First-principles data

HSE06 + spin-orbit coupling predicts that SnGeTe2 (space group R-3m, #166) has an undoped Seebeck coefficient α at 300 K (scattering rate ∝ DOS) of 232 μV/K, an undoped Seebeck coefficient α at 600 K (scattering rate ∝ DOS) of 114 μV/K and an undoped Seebeck coefficient α at 900 K (scattering rate ∝ DOS) of 79 μV/K.
DFT (r2SCAN) predicts that Ca2NiAl4Ge2 (space group I4/mmm) has a computed band gap Eg of 0.00 eV.
r²SCAN+rVV10 gives NaAlGe (space group P4/nmm, #129) a volume of 20.9 Å³ per atom. When it is measured, the volume is 21.46 Å³/atom (diffraction).
DFT-LDA predicts that AgHg2InTe4 (space group I-42m, #121) has a formation enthalpy of -0.17 eV atom⁻¹.
r²SCAN+SOC predicts that TaNb2VN4 (space group Pmm2, #25) has a mean density of states in a window of roughly ±0.2 eV centred on EF of 0.068 states/eV per atom.
DFT (r2SCAN) gives the Cu3In2 (0001) surface (space group P-3m1, #164) (21.5 Å thick layer) a work function of 4.06 eV.
DFT (PBEsol) predicts that HfN (hafnium mononitride) (space group P63/mmc, #194) (uniaxially strained by -2.25% along [0001]) (remark: doubtful) has an average electron speed at the Fermi level of 5.141 10⁵ m/s.
DFT (r2SCAN) predicts that Ni3CuGe (space group Cmcm, #63) has a PDOS(EF) of nickel 3d orbitals per eV per atom of Ni of 0.62, a PDOS(EF) of copper 3d orbitals per eV per atom of Cu of 0.11, a PDOS(EF) of germanium 4s orbitals per eV per atom of Ge of 0.053 and a PDOS(EF) of germanium 4p orbitals per eV per atom of Ge of 0.24.
r²SCAN+U predicts that RaCo2(AsO4)2 (space group R-3, #148) has an in-plane (ab) hole effective mass of 9.8 m₀.
DFT (r2SCAN) gives WNi14Zn (space group P4/mmm, #123) a density of states at the Fermi energy including spin-orbit interaction of 0.92 per eV per atom and an atomization energy per atom with SOC of 4.58 eV atom⁻¹.
DFT (r2SCAN) predicts that Zn2Ga (space group Cmcm, #63) has an occupation n_3d per Zn atom of 10, a Zn 3d-band center vs. EF (occupied states) of -7.96 eV, an occupation n_4s per Ga atom of 1.4, a Ga 4s-band center vs. EF (occupied states) of -6.15 eV, an occupation n_4p per Ga atom of 2.6 and a Ga 4p-band center vs. EF (occupied states) of -4.38 eV.
r²SCAN+rVV10 with HSE06 band edges gives Immm Nb3B4(001) on P4/nmm LaSF(001) (remark: this method failed a lab check: a barrier's change between two metals on one substrate) a ΦBn of -0.15 eV and a ΦBp of 2.50 eV.
DFT (r2SCAN) gives BaSrRuO4 (space group I4mm) a width of the hyperbolic region of 0.89 eV and a mean imaginary dielectric constant ε₂ due to interband transitions at wavelengths of 800 to 2500 nm of 0.10.
hybrid DFT (HSE06) gives InGaBP3 (space group Cm, #8) a computed largest eigenvalue gap in the neighborhood of the Fermi level of 1.216 eV and a computed electronic gap between occupied and empty levels of 1.216 eV.
r²SCAN+rVV10 predicts that (NH4)2OsBr6 (space group I4/mmm, #139) has a modulus of the Os atomic spin moment with SO coupling of 1.08 Bohr magnetons.
DFT (r2SCAN) predicts that aragonite-type neodymium orthoborate has an average electron effective mass of 1.80 m₀.